First-principles data

tetragonal intermetallic Hf2VAl (P4/mmm)
functional: r²SCAN
heat of formation: -0.24 eV/atom

YCu3P2 (P-3m1)
functional: HSE06
calculated bandgap: 0.00 eV

face-centered cubic Ni
functional: OFR2
local spin moment on Ni: 0.71 Bohr magnetons
experiment: ordered moment = 0.6 μB (for Ni, reduced to saturation at 0 K)

orthorhombic intermetallic TaNb2Pt3 (Pmma)
functional: r²SCAN
CIELAB lightness L*: 83
redness (a*): -2
b* value: 7
chroma in the CIE L*a*b* colour space: 7

orthorhombic MnNiGe (Pnma)
functional: r²SCAN + spin-orbit coupling
magnetization due to electron spin: 0.97 T

monoclinic intermetallic Sr2Pt2Al (C2/c)
functional: r²SCAN
bare intraband plasma frequency ħω_p: 2.20 eV
unscreened plasma energy (minimum over polarisation directions): 1.68 eV
lowest bulk plasmon energy: 10.40 eV
plasmonic FOM (−Re ε/Im ε) at 633 nm: 0.22
solar absorptivity of the opaque material: 42 %
fraction of daylight transmitted by a 10-nm-thick film: 31 %

triclinic Ca4SiN4 (P-1)
functional: HSE06
calculated bandgap: 2.69 eV

triclinic silver cobalt palladium fluoride (Ag2CoPdF6) (P-1)
functional: r²SCAN+U
occupation n_4d per Ag atom: 9.9
occupied Ag 4d band centre relative to the VBM: -1.32 eV
occupation n_3d per Co atom: 7.1
occupied Co 3d band centre relative to the VBM: -2.50 eV
occupation n_4d per Pd atom: 8.4
occupied Pd 4d band centre relative to the VBM: -2.07 eV